We ran r2SCAN on HfCo6Ge6 in #191 and found that its cell volume per atom is 12.8 A^3/atom.

We ran r2SCAN on ScV2O4 in #141 and found that its cell volume per atom is 11.2 A^3/atom.

We ran r2SCAN on LaAcCrN4 in #11 and found that its cell volume per atom is 16.0 A^3/atom.

We ran r2SCAN on DyCu4Au in #216 and found that its cell volume per atom is 14.6 A^3/atom.

We ran r2SCAN on BaAg2CuF8 in I-4 (at 10 GPa) and found that its cell volume per atom is 12.4 A^3/atom.

When a random substitutional alloy of Co0.5Al1.5O3 in #167 is calculated with r2SCAN, the cell volume per atom is 8.5 A^3/atom.

When Ge2Si5C5Sn2 in #160 is calculated with MACE-MPA-0 (machine-learned potential), the cell volume per atom is 14.9 A^3/atom.

We ran r²SCAN+U on Ni2HfO4 in #13 and found that its cell volume per atom is 10.6 A^3/atom.

When Hf4C2BiSe in #187 is calculated with r2SCAN, the cell volume per atom is 17.0 A^3/atom.

When MgCdHgZnS4 in Pm is calculated with PBEsol, the cell volume per atom is 22.8 A^3/atom.

We ran r2SCAN on Sc3ZrO in #8 and found that its cell volume per atom is 19.2 A^3/atom.

When ScTiIr in #189 is calculated with HSE03, the cell volume per atom is 18.1 A^3/atom.

When Zr6MnTe2 in #189 is calculated with r2SCAN, the cell volume per atom is 21.6 A^3/atom.

We ran r2SCAN on CaYLi2In2 in #164 and found that its cell volume per atom is 25.3 A^3/atom.

When TiVAl2 in P4/mmm is calculated with MACE-MPA-0 (machine-learned potential), the cell volume per atom is 15.3 A^3/atom.

When Sr2CaPBi in P4/mmm (at 3 GPa) is calculated with SOGGA, the cell volume per atom is 32.2 A^3/atom.

When NbPt2Se3 in #11 is calculated with r²SCAN+rVV10, the cell volume per atom is 21.5 A^3/atom.

We ran r2SCAN on CaHf2Ir2 in I4/mmm and found that its cell volume per atom is 21.9 A^3/atom.

When BaTi2Bi2 in #139 is calculated with r2SCAN, the cell volume per atom is 29.9 A^3/atom.

When La6CP2S3 in #12 is calculated with r²SCAN+rVV10, the cell volume per atom is 25.5 A^3/atom.

When Ca2ScWO6 in #14 is calculated with r²SCAN+U, the cell volume per atom is 12.1 A^3/atom.

We ran SevenNet-0 (machine-learned potential) on KMgN3O6 in R3 and found that its cell volume per atom is 13.2 A^3/atom.

We ran PET-MAD-S 1.6 (machine-learned potential) on CsLiHgF6 in #156 and found that its cell volume per atom is 19.3 A^3/atom.

When Ba2Sr2P2O in I4/mmm (+1% biaxial strain in the (001) plane) is calculated with HSE06, the cell volume per atom is 28.8 A^3/atom.

We ran r²SCAN+rVV10 on AcBiOSe2 in #129 and found that its cell volume per atom is 26.0 A^3/atom.

When RbLiMoO4 in #9 is calculated with r2SCAN, the cell volume per atom is 18.4 A^3/atom.

When CuMgMo2N3 in Pm is calculated with r2SCAN, the cell volume per atom is 10.2 A^3/atom.

We ran PBE on ZnAl2O4 spinel and found that its cell volume per atom is 9.7 A^3/atom. Measurements on ZnAl2O4 (Fd-3m) find a volume of 9.44 Å³/atom (diffraction).

We ran r²SCAN+rVV10 on BaCa2S3 in #164 and found that its cell volume per atom is 25.9 A^3/atom.

When KLi2Sb in Amm2 is calculated with HSE06, the cell volume per atom is 29.6 A^3/atom.

We ran r2SCAN on Ru2Co3Si10 in #166 (pressurized to 7.5 GPa) and found that its cell volume per atom is 13.0 A^3/atom.

When Cs2ZrCl6 in #164 (+1% axial strain in the [1-100] direction) is calculated with PET-OMAD-S (machine-learned potential), the cell volume per atom is 30.2 A^3/atom. Experimentally, unstrained Cs2ZrCl6 (Fm-3m) has a volume of 31.50 Å³/atom (diffraction).